First-principles data

As measured, IrV3 (Pm-3n) has a Debye temperature of 460 K (calorimetric, specific heat). When A15 IrV3 is calculated with OFR2, the longitudinal sound speed c_l is 6.38 km/s, the v_T is 3.52 km/s and the θ_Debye is 491 K. When unstrained Ag2CdGeS4 (orthorhombic, Pna2_1, Pna21) is measured, the band gap is 2.32 eV. We ran B1WC on Ag2CdGeS4 (I-42m) (on the lattice of Ag2CdSnS4) and found that its calculated smallest direct gap is 1.414 eV. When InMnTa2 (No. 123) is calculated with r2SCAN+SOC, the density of states N(E) averaged over approximately E_F ± 0.2 eV is 0.583 states/eV per atom. When HgCd5S3Te3 (No. 8) ((001) plane strained biaxially by +1.6%) is calculated with DFT-HSE06, the calculated smallest direct gap is 1.148 eV, the strain energy per atom is 3.220 meV per atom and the mean in-plane stress σ_∥ (positive = tensile) is 1.008 GPa. We ran DFT-r2SCAN on β-Ni4Mo ((110) plane strained biaxially by +2%) and found that its density of states N(E) averaged over approximately E_F ± 0.2 eV is 1.013 states/eV per atom, its strain energy per atom is 8.916 meV per atom and its mean in-plane stress σ_∥ (positive = tensile) is 6.187 GPa. When HfTe3 (No. 63) is calculated with r2SCAN+rVV10, the mean Bader charge on hafnium atoms is 1.76 e and the mean Bader charge on tellurium atoms is -0.59 e. When Hf2BiNaO6 (No. 44) (ε_[001] = -2%, uniaxial) is calculated with DFT-HSE06, the a is 5.808 angstrom, the unit-cell edge length b is 7.990 angstrom, the c-axis length is 5.646 angstrom, the crystal density is 8.682 g/cm³, the average nearest-neighbor distance is 2.114 angstrom and the shortest Bi–X distance (X in the first shell) is 2.308 angstrom. We ran DFT-r2SCAN on TaIn2BiO8 (No. 65) (for T = 600 K) and found that its κ_lat (a axis) is 5.3 W/m-K, its b-axis lattice thermal conductivity is 3.9 W/m-K and its lattice thermal conductivity along [001] is 7.1 W/m-K. When the point defect O(i) in CeSiO4 (No. 141) is calculated with r2SCAN with HSE06 band edges, the (1+/2+) charge transition level above the VBM is 0.49 eV, the (1+/2+) charge transition level below the CBM is 2.69 eV, the (0/1+) charge transition level above the VBM is 1.02 eV, the (0/1+) charge transition level below the CBM is 2.16 eV and the (2-/0) charge transition level above the VBM is 2.84 eV. When C10H8ClN3O2Zn (P-1) is calculated with DFT-HSE06, the calculated minimum direct band gap is 3.84 eV and the calculated energy gap including spin-orbit interaction is 3.83 eV. When As(i) migration in CuAu-I-type Ga2SbAs (path: the easiest) is calculated with HSE06 on a learned potential's paths, the diffusion energy barrier is 0.97 eV. When FeMg2Sc2 (No. 139) is calculated with DFT-r2SCAN, the mean Bader charge on scandium atoms is 1.22 e, the mean Bader charge on magnesium atoms is -0.22 e and the mean Bader charge on iron atoms is -2.00 e.